Computed values

Experimentally, unstrained WSe2 (P63/mmc) has a band gap of 1.25 eV (an indirect gap, at an unstated temperature). Within DD-r2SCANH+SOC, WSe₂ (space group R3m) (on the lattice of WS2) is found to have a theoretical E_g of 1.0 eV.
Within DFT (r2SCAN), LaAu₇Zn₅ (space group Imm2) is found to have a theoretical E_g of 0.0 eV.
Experimentally, PbS (Fm-3m) has a band gap of 0.41 eV (bulk). PbS (space group P1̄) was studied in hybrid DFT (HSE06), where its theoretical E_g equals 1.7 eV.
a (110)-oriented ScHfAu₄ surface (space group P4/mmm) (5.0 Å film) was studied in hybrid DFT (HSE06), where its theoretical E_g equals 0.0 eV.
Within hybrid DFT (HSE06), Gd₃AlO₆ (space group Cmc2₁) is found to have a theoretical E_g of 5.8 eV.
Na₂TeI₆ (space group P3̄1m) was studied in hybrid DFT (HSE06), where its theoretical E_g equals 2.2 eV.
LaRh₆Ge₃As (space group P6̄m2) was studied in hybrid DFT (HSE06), where its theoretical E_g equals 0.0 eV.
Within hybrid DFT (HSE06), Mn₃P₄ (space group C2/m) is found to have a theoretical E_g of 0.0 eV.